Computed values

Measurements on K2SeBr6 (Fm-3m) find a C11 of 23.2 GPa (Brillouin scattering / ultrasonics), a C12 of 13.5 GPa (Brillouin scattering / ultrasonics) and a C44 of 9.3 GPa (Brillouin scattering / ultrasonics). r²SCAN+rVV10 gives potassium hexabromoselenate(IV) (K₂SeBr₆) (Fm-3m, #225) a stiffness coefficient c11 of 27.3 GPa, a stiffness coefficient c12 of 14.6 GPa and a stiffness coefficient c44 of 12.5 GPa.
r²SCAN+rVV10 gives a tetragonal MoO₂ (100)/monoclinic MgV₂O₆ (001) junction, lattice match 2 (remark: this method failed a lab check: work of separation) a work of interfacial separation of 0.598 J/m2.
DFT (PBEsol) gives Hg₅Mg₂STe₆ (R3m, #160) a minimum optical phonon frequency ω_min at the Γ point (imaginary modes negative) of 13.07 cm^-1.
DFT (PBEsol) predicts that Ba₃As₂O₈ (R-3m, #166) (remark: without LO-TO splitting) has a maximum zone-center phonon frequency (no LO-TO splitting) of 812 cm^-1.